First-principles data

formula, symmetry, system, experimental value, method, result
ZrPd2Zn, P63/mmc, -, -, "a learned potential, harmonic, on a structure that the potential relaxed and DFT didn't", MLIP ratio of the top to the bottom of the first phonon gap (1 if gapless) 1.13; zero-point energy from a machine-learned potential 27.4 meV per atom; vibrational entropy at 298 K by a learned potential 143.2 J/(mol K)
InN (indium nitride), -, -, "linear thermal expansion coefficient = 3.8 10⁻⁶/K (wurtzite, 298 K), linear thermal expansion coefficient = 3.8 10⁻⁶/K (in the basal plane, 295 K), linear thermal expansion coefficient = 3 10⁻⁶/K (along c), heat capacity = 41.8 J/(mol K) (wurtzite, 300 K)", PET-OMAD-S (machine-learned potential), frequency of the lowest Γ-point optical mode (negative values denote imaginary frequencies) 80.55 1/cm; directionally averaged linear coefficient of thermal expansion (CTE) at 300 K 5.164 ×10⁻⁶ K⁻¹; in-plane (⊥ c) coefficient of linear thermal expansion at 300 K 2.967 ×10⁻⁶ K⁻¹; linear expansion coefficient α∥c at 300 K 9.556 ×10⁻⁶ K⁻¹; Grüneisen parameter at 300 K 0.952; heat capacity Cp at 300 K 39.54 J/(mol K)
CoRuAl₂, "P4/mmm, #123", -, -, DFT (PBEsol), directionally averaged linear coefficient of thermal expansion (CTE) at 300 K 8.290 ×10⁻⁶ K⁻¹; Grüneisen parameter at 300 K 1.714; heat capacity Cp at 300 K 89.92 J/(mol K); entropy at 298.15 K 93.28 J/(mol K)
PtCu₃, "Pm3̄m, #221", at 4.5 GPa, -, DFT (PBEsol), frequency of the lowest Γ-point optical mode (negative values denote imaginary frequencies) 149.5 1/cm; directionally averaged linear coefficient of thermal expansion (CTE) at 300 K 10.13 ×10⁻⁶ K⁻¹; Grüneisen parameter at 300 K 2.040; heat capacity Cp at 300 K 96.88 J/(mol K); entropy at 298.15 K 130.92 J/(mol K)